Measurements on RuSi4P4 (P1) find a band gap of 1.9 eV (powder, diffuse reflectance). At the HSE06 hybrid DFT level, RuSi4P4 (P1) shows a calculated Eg of 2.24 eV.

At the MS1 level, HfSn2S5Se (Cm) (-4.5% uniaxial strain along [001], other dimensions held) shows a calculated Eg of 1.01 eV.

When YVO4 (I41/amd) is measured, the band gap is 3.5 eV (host of activated phosphor). At the SOGGA level, wakefieldite (YVO4) shows a calculated Eg of 2.90 eV.

At the HSE06 hybrid DFT level, BaBSe3 (C2/m) shows a calculated Eg of 0.00 eV.

According to PBEsol+SOC, FeCu2Zn4 (I4/mmm) has a calculated Eg of 0.00 eV.

According to HSE06 hybrid DFT, PdHCl5 (Cm) has a calculated Eg of 0.71 eV.

At the r²SCANh level, Bi16Sc15SbO48 (R3) shows a calculated Eg of 2.77 eV.

At the HSE06+D3(BJ) level, Re3Se4Te2 (P3m1) (at 3 GPa) shows a calculated Eg of 0.00 eV.

At the HSE06 hybrid DFT level, Sr(HF2)F (P21/c) shows a calculated Eg of 8.92 eV.

At the HSE06 hybrid DFT level, Dy2O2(SO4) (C2/c) (remark: 4f levels left out) shows a calculated Eg of 7.11 eV.

According to HSE06 hybrid DFT, TlCaScBr6 (P-31c) has a calculated Eg of 3.73 eV.

At the r2SCAN meta-GGA level, ZrTi5C6 (P-3m1) shows a calculated Eg of 0.00 eV.

According to r²SCAN+U, Cr2Ti3Sn(PO4)6 (P1) has a calculated Eg of 0.66 eV.

According to HSE06+D3(BJ), Sn2O3 (C2/m) (+2% biaxial strain in the (001) plane) has a calculated Eg of 2.00 eV.

According to HSE06 hybrid DFT, SnGe2O6 (C2/c) has a calculated Eg of 4.22 eV.

At the HSE06 hybrid DFT level, Ba3CrHf2O9 (C2/m) shows a calculated Eg of 2.12 eV.